First-principles data

formula; space group; system; functional; result
Al14Ca11O32; C2, #5; -; a hybrid's calculation of manganese's light (HSE06 ΔSCF on r²SCAN+U's structure, scaled to measurement); Mn²⁺ photoluminescence (PL) energy 1.992 eV
Sr3LaMn2Ti2O12; R-3m; -; r²SCAN+U shifted to the HSE06 gap; "refractive index n (λ → ∞) 2.50; high-frequency dielectric constant ε_∞ 6.27; refractive index at 589 nm 2.88; long-wavelength birefringence 0.492; birefringence (λ = 589 nm) 1.805; absorption threshold for vertical transitions at α = 1 μm⁻¹ 1.97 eV"
BaTl2O2; R-3m, #166; -; rev-vdW-DF2; formation energy per atom -1.51 eV/atom
K3Al2As3; P21/m; interstitial Al; r²SCAN+rVV10 with HSE06 band edges; "ZPL for capture of a valence-band hole (initial charge state 0) 1.22 eV; lattice reorganization energy λ (h⁺ capture, initial q = 0) 0.22 eV; luminescence band maximum for radiative capture of a hole by the defect with charge 0 1.00 eV; PL band width W(300 K) for hole capture by the 0 state 0.28 eV"